Mg5Hf3 (space group P4/mmm)
functional: r²SCAN
CIELAB lightness L*: 90
a* coordinate in CIELAB color space: 0.00
colour coordinate b*: 2
CIELAB chroma C*: 2

TaTe4 (space group P4/mcc, No. 124), uniaxial strain ∥ [001]: +0.8%
functional: r²SCAN
length of lattice vector a: 6.613 angstrom
cell length c: 6.970 angstrom
mass per unit volume: 7.532 g/cc
mean nearest-neighbour distance: 2.894 angstrom
shortest bond length from Ta to its first coordination sphere: 2.894 angstrom
maximum distance from Ta to its first-shell neighbors: 2.894 angstrom
experimental value: unstrained TaTe4 (P4/mcc): a = 6.515, c = 6.811 Å (X-ray diffraction)

Fe2TiSn (space group P4/mmm, No. 123)
functional: r²SCAN
Curie temp.: 871 K
total magnon bandwidth W_mag: 534 meV

amorphous Sc2O3-doped Ta2O5 (11 mol% Sc2O3)
functional: r²SCAN+rVV10
remark: a learned potential made the glass
glass-limit thermal conductivity at room temperature from Cahill's formula: 0.78 W m⁻¹ K⁻¹
high-temperature limit of the Cahill-Pohl minimum thermal conductivity: 0.84 W m⁻¹ K⁻¹
compressional wave velocity: 4.06 km s⁻¹
transverse speed of sound: 2.28 km s⁻¹

amorphous Hf16.67O66.67Si16.67, Co substitutional on Si, ⟨…⟩ over sites
functional: HSE06
remark: this method missed its lab check; a learned potential made the glass
vertical (Franck–Condon) +1 → 0 transition level above the VBM: 2.03 eV
+1 → 0 charge transition level below the conduction band bottom, atoms fixed in the relaxed structure of charge state +1: 3.93 eV
vertical (Franck–Condon) 0 → -1 transition level above the VBM: 3.05 eV
0 → -1 charge transition level below the conduction band bottom, atoms fixed in the relaxed structure of charge state 0: 2.89 eV
vertical (Franck–Condon) -1 → 0 transition level above the VBM: 0.80 eV
-1 → 0 charge transition level below the conduction band bottom, atoms fixed in the relaxed structure of charge state -1: 5.17 eV

Au2SbAsS4 (space group P1), -1% biaxial strain in the (010) plane
functional: r²SCAN
min. optical phonon freq. at Γ (imag. as negative): 34.63 cm⁻¹
mean clamped-ion dielectric constant: 8.158
n∞ (orientational average): 2.856

Ti4FeIr (space group P4/mmm, No. 123)
functional: r²SCAN
imaginary part of the dielectric constant due to interband transitions at 0.5 eV: 61
imaginary part of the dielectric constant due to interband transitions at 0.75 eV: 33
imaginary part of the dielectric constant due to interband transitions at 1 eV: 27
imaginary part of the dielectric constant due to interband transitions at 1.25 eV: 29
imaginary part of the dielectric constant due to interband transitions at 1.5 eV: 29
imaginary part of the dielectric constant due to interband transitions at 2 eV: 33

Ti5Mo4Ni (space group P4/mmm, No. 123)
functional: MACE-MPA-0 (machine-learned potential)
remark: without LO-TO splitting
highest optical phonon frequency at Γ: 248 cm⁻¹

CoSn3 (space group Cmce)
functional: r²SCAN+rVV10
compression modulus: 68 GPa

BaPbWO6 (space group P312, No. 149), at p = 6 GPa
functional: PET-OMat-S (machine-learned potential)
volume per atom: 16.0 Å³ per atom

BaLaGa3O7 (space group Cmm2, No. 35)
functional: r²SCAN
number of electrons in occupied 4s states per Ga atom: 0.5
centre of gravity of the occupied Ga 4s states with respect to the top of the valence band: -4.87 eV
number of electrons in occupied 4p states per Ga atom: 0.8
centre of gravity of the occupied Ga 4p states with respect to the top of the valence band: -2.74 eV
number of electrons in occupied 2p states per O atom: 5.0
centre of gravity of the occupied O 2p states with respect to the top of the valence band: -1.56 eV

amorphous Si2N2O, C on Si's site, mean over sites
functional: HSE06
remark: this method failed its lab check in oxides; a learned potential made the glass; the carrier often lies away from the defect
trap level Et − Ev (+1/0): 0.65 eV
trap depth Ec − Et (+1/0): 4.03 eV